DFT results

compound	space group	system	functional	remark	result	experiment
BaSn$_{2}$IF$_{5}$	Pmma	p-type conduction	r2SCAN + spin-orbit coupling	-	Seebeck coefficient at room temperature and a carrier concentration of 1e+18 cm⁻³ 526 μV/K; Seebeck coefficient at room temperature and a carrier concentration of 1e+19 cm⁻³ 328 μV/K; Seebeck coefficient at room temperature and a carrier concentration of 1e+20 cm⁻³ 136 μV/K; Seebeck coefficient at room temperature and a carrier concentration of 1e+21 cm⁻³ 19 μV/K	-
Bi$_{2}$ScO$_{4}$I	P4/mmm	-	r2SCAN shifted to the HSE06 gap	-	long-wavelength index of refraction 2.47; high-frequency dielectric constant 6.09; index of refraction n for 589 nm light 2.61; long-wavelength Δn 0.020; birefringence Δn at 589 nm 0.019; threshold energy for direct absorption of 1 per micrometer 2.95 eV	-
I4/mmm MoSi2(110) on I4/mmm Bi2O2Te(101), fit 2	-	-	r2SCAN+rVV10 with HSE06 band edges	this method failed a lab check: a barrier's change between two metals on one substrate	Schottky barrier Φ$_{p}$ 0.725 eV	-
In$_{2}$Al$_{2}$P$_{3}$N	Pmm2	-	PET-OMat-S+D3(BJ) (machine-learned potential)	-	directionally averaged lattice thermal conductivity κ$_{L}$ at room temperature 15.12 W/m·K; orientation-averaged phonon thermal conductivity at room temperature for isotopically pure material 15.14 W/m·K	-
Yb$_{2}$Au$_{3}$In$_{5}$	Cmc2$_{1}$	-	r²SCAN	-	E$_{form}$ -0.6 eV/atom	-
AlIn$_{3}$PAs$_{3}$	Cm	-	HSE	-	computed E$_{gap}$ 0.0 eV	-
Fm-3m Th(100) on I4mm BaSrTi2O6(110) [perovskite (100)]	-	-	r2SCAN+rVV10	-	shortest interfacial contact distance 2.48 Å; interface dipole (ID) -0.44 eV	-
Cs$_{2}$SrZn$_{2}$Se$_{3}$S	Cm	-	rev-vdW-DF2	-	computed E$_{gap}$ 1.6 eV	-
Ti$_{6}$CoNi	I4/mmm	-	r²SCAN	-	mean Bader atomic volume of titanium 14.1 Å3; mean Bader atomic volume of cobalt 18.0 Å3; mean Bader atomic volume of nickel 17.8 Å3	-
wurtzite BP	-	neutral point defect V$_{B}$, μ_B at the B-rich limit	r²SCAN	-	E$_{f}$ 4.4 eV	-
La21Mn8Sn7C12	Fm-3m	-	r²SCAN	With all its spins parallel, the crystal lies 13 meV per spin above this order in r2SCAN, which is far less than in the model. So its spins don't follow the model, and none of these values can be relied on	average spin moment per Mn atom including induced moments 2.25 Bohr magnetons	-
La$_{5}$As$_{4}$Te	Immm	-	r2SCAN+rVV10	-	visible light transmission (VLT) through a 10 nm film 46 %; energy width ΔE of the hyperbolic window 0.00 eV; avg. Im ε$_{inter}$ for λ from 800 to 2500 nm 0.89	-
CrS$_{2}$	R3m	freestanding sheet, 3-layer	r2SCAN+D3(BJ)	-	mean nearest-neighbour (NN) spacing 2.275 Å; vertical height h between the lowest and highest atoms 15.06 Å; average spacing between adjacent layers 6.074 Å	-
Li5NiSi2O8	C2	-	r2SCAN+U	-	m*$_{DOS}$ (electrons) 13 m_e; N$_{c}$ at room temperature 1.2e+21 cm^-3; separation between the lowest conduction band and the next one of the same spin 0.02 eV; energy separation to the opposite-spin conduction band minimum 3.95 eV; hole effective mass m$_{h}$* 7.8 m_e; hole density-of-states effective mass 9.3 m_e	-
InTi5S8	C2/m	-	r²SCAN	-	46 component of the elastic stiffness tensor in Voigt notation 7.7 GPa	-
CoPt$_{6}$In	P4/mmm	biaxial ε$_{∥}$ = -0.5%, (001) plane	r²SCAN	not the ground state	magnetization M 0.4 μB/atom	-
rock-salt KI(100) deposited on monoclinic ScTaO$_{4}$(010)	-	-	r2SCAN+rVV10 with HSE06 band edges	-	valence band step from ScTaO$_{4}$ to KI 1.46 eV; conduction band step from ScTaO$_{4}$ to KI 0.381 eV	-
Cd$_{2}$IrO$_{4}$	P2/m	at the lattice parameters of Mn$_{2}$IrO$_{4}$	SCAN+rVV10	-	magnetization M 0.0 μB/atom	-
RhNiSi$_{2}$	P4mm	point defect Pt$_{Ni}$, substituted fraction x = 1/8	MACE-MPA-0 (machine-learned potential)	-	ΔE$_{sub}$ -0.3 eV	-
KSnBi	P6$_{3}$mc	-	r2SCAN+rVV10 shifted to the HSE06 gap	-	ordinary refractive index at 589 nm 4.80; index of refraction along c at a wavelength of 589 nm 3.04	-
β′-As$_{2}$Te$_{3}$	P2$_{1}$/m	p-type conduction	r2SCAN + spin-orbit coupling	The undoped crystal's own electrons and holes change the coefficient by 10 μV/K or more up to 10¹⁹ per cm³ at 600 K and up to 10²⁰ at 900 K, and the second set's often at heavier doping and lower temperature too. Those values, of which some even have their sign reversed, hang on the gap, and on giving electrons and holes the same relaxation time. r2SCAN usually makes a gap too narrow. In the DFT code and without spin-orbit coupling, HSE06 gives these bands a gap of 0.62 eV	maximum PF/τ at room temperature with a Seebeck coefficient of at least 100 μV/K in magnitude 12 ×10¹⁰ W/(m K² s)	-
monoclinic perovskite BiScO$_{3}$	-	-	r²SCAN	-	frequency of the strongest IR mode 285 cm-1; intensity of the strongest IR band 734 km/mol; IR intensity summed over all modes 5538 km/mol; highest infrared-active longitudinal optical mode frequency 643 cm-1	-
HfS$_{2}$	P$\bar{6}$m2	-	DFT-LDA	doubtful	index of refraction n for 589 nm light 2.437; optical constant k at λ = 589 nm 0.921	HfS2 (P-3m1): refractive index = 2.49
Na$_{2}$CaUO$_{4}$	P2/m	-	r2SCAN+U	-	energy above the convex hull 29 meV/atom; ρ 5.63 g/cm³	-
CrV$_{2}$S$_{6}$	P2/c	-	r2SCAN+rVV10	-	elastic shear modulus 22.0 GPa; Young modulus 54.9 GPa; negative ratio of transverse to axial strain 0.25; ρ 3.50 g/cm³; inverse volume compressibility 32.1 GPa; universal anisotropic index 5.4	-
Sc$_{5}$Rh$_{6}$Sn	Immm	-	r²SCAN	-	Sn 5p orbital occupancy per atom 2.9; mean energy of the filled tin 5p states measured from the Fermi level -4.11 eV	-
RbCuCl3	C2/c	-	r2SCAN+U+rVV10	-	E$_{form}$ -1.4 eV/atom	-
post-perovskite NaCoF$_{3}$	-	-	r2SCAN+U	-	largest sphere-integrated spin magnetic moment 2.64 Bohr magnetons; average spin splitting in the highest 1 eV of occupied states 0.001 eV; mean spin-splitting energy over the first 1 eV of the unoccupied bands 0.001 eV; relative energy of the lowest-lying non-altermagnetic spin structure (lowest altermagnet taken as zero) 0.1 meV per magnetic atom	NaCoF3 (Pnma): ordered moment = 2.89 μB (for Co, at 4 K, by neutron diffraction, on a powder)
Ca$_{2}$Ni$_{5}$Zn$_{5}$	Pmmm	-	r²SCAN	-	ω$_{p}$ 4.57 eV; square root of the mean-square Fermi velocity 5.15 ×10⁵ m/s; ρ·λ 13.1 ×10⁻¹⁶ Ω m²; ω$_{p}$,min 3.20 eV; maximum Drude plasma frequency 6.46 eV; resistivity–mean free path product along the best axis 7.42 ×10⁻¹⁶ Ω m²	-
Ge(NH$_{2}$)$_{2}$F$_{2}$	C2/m	-	r2SCAN+rVV10	-	E$_{form}$ -1.1 eV/atom	-
Ni$_{3}$PtAl$_{4}$	P4/mmm	-	r²SCAN	-	mean atomic volume 12 Å3/atom	-
Ba$_{3}$MnSb$_{2}$O$_{9}$	P$\bar{3}$m1	-	r2SCAN+U	-	mean Bader atomic volume of barium 21.6 Å3; mean Bader atomic volume of manganese 9.3 Å3; mean Bader atomic volume of antimony 9.0 Å3; mean Bader atomic volume of oxygen 13.1 Å3	-